Simulation summary

crystal, space group, method, V/N [Å^3/atom], experiment
magnesium platinum germanide Mg₅Pt₆Ge, Cmmm, r²SCAN, 15.3, -
RbScTe2, P63/mmc, PBEsol, 32.9, -
Mn₃CoIn₄ intermetallic, P4/mmm, MACE-MPA-0 (machine-learned potential), 17.2, -
Cs2Ag2TiS4, P42/mcm, SCAN, 27.7, "volume 27.35 Å³/atom (153 K, diffraction)"
Ca₂Pd₂Zn intermetallic, C2/c, r²SCAN, 21.3, -
Nb₄PdAg intermetallic, Cmmm, HISS+SOC, 17.0, -
NaSr₂AsI₂, Pmmn, r²SCAN, 35.4, -
TiAuGa intermetallic, Immm, r²SCAN, 16.4, -
In₂Al₂N₃As, P4̄m2, PBEsol, 15.2, -
LiNiO₂ (lithium nickelate), C2/c, r²SCAN, 8.9, -
OsBeGe, I4mm, r²SCAN, 12.1, -
BaAu₂Ga₂ intermetallic, I4/mmm, PET-OMAD-S (machine-learned potential), 22.4, -
EuAl₂S₄ (europium thioaluminate), Cccm, r²SCAN, 23.1, -
LaAu2Ge2, I4/mmm, r2SCAN0, 20.7, -
Ac3GaSi3, Imm2, r²SCAN, 27.1, -
RhIr2Al4, R-3m, PBEsol, 14.7, -